Formula; Symmetry; Case; Theory; Remark; Volume [Å³ per atom]; measured
Ga2B4As3Sb3; P3m1; -; PET-OMAD-S+D3(BJ) (machine-learned potential); -; 18.1; -
orthorhombic CoBO3; #40; -; DFT-r2SCAN; -; 8.6; -
tetragonal ordered LiIn0.5Ga0.5S2; #82; -; DFT-HSE06; -; 21.4; -
Hg3As2BrCl; P1; -; rVV10; -; 30.3; -
orthorhombic CrSr3As3; #64; -; r²SCAN+rVV10; -; 28.4; -
tetragonal AlGaZn2Ca; #119; -; DFT-r2SCAN; -; 18.8; -
SbNS2Cl6; Immm; at 4 GPa; rev-vdW-DF2; -; 21.7; SbNS2Cl6 (Immm) at ambient pressure: volume = 26.22 Å³/atom (diffraction)
orthorhombic InCuTeS; #24; -; DFT-r2SCAN; -; 25.5; -
orthorhombic Sn2WNb3; #38; -; SCAN+rVV10; -; 18.3; -
orthorhombic Ti4GeN2; #63; -; DFT-r2SCAN; -; 12.3; -
tetragonal ScCaSb; #129; -; r²SCAN+rVV10; -; 27.0; -
tetragonal Pt8V; #139; -; DFT-r2SCAN; -; 15.0; -
orthorhombic Au3Ge; #59; -; PET-MAD-S 1.6 (machine-learned potential); doubtful: it relaxed to a cell whose proportions differ from the given one's by over 8%; 17.6; -
triclinic C10H16Cl4N6Pd; #2; -; r²SCAN+rVV10; -; 10.6; volume = 11.10 Å³/atom (110 K, diffraction)
CuAl2BiSe2; I-4m2; -; PET-OMAD-S (machine-learned potential); -; 24.5; -
CoPt4; I4/mmm; -1.6% biaxial strain in the (001) plane; EAM (force field); -; 14.1; -
monoclinic V2FeS4; #12; -; DFT-r2SCAN; -; 16.6; -
Ta2CoB2; P4/mbm; -; DFT-r2SCAN; -; 11.2; -
orthorhombic CuSiO3; #51; -; rev-vdW-DF2; not the ground state; 11.6; CuSiO3 (R-3): volume = 15.50 Å³/atom (diffraction)
beta-CrPO4; Cmcm; -; r²SCAN+U; -; 10.3; CrPO4 (Imma): volume = 11.74 Å³/atom (diffraction)
cubic Ir3Pb3O11; #201; spin-unpolarized; DFT-r2SCAN; -; 12.7; -
tetragonal BiPd2Rh2La2SbAs2; #99; periodic 1/1 multilayer; MACE-MPA-0 (machine-learned potential); -; 21.5; -
orthorhombic Ga3Ag2La3; #63; -; DFT-r2SCAN; -; 24.9; -
PtF2; P21/c; -; DFT-r2SCAN; -; 14.6; -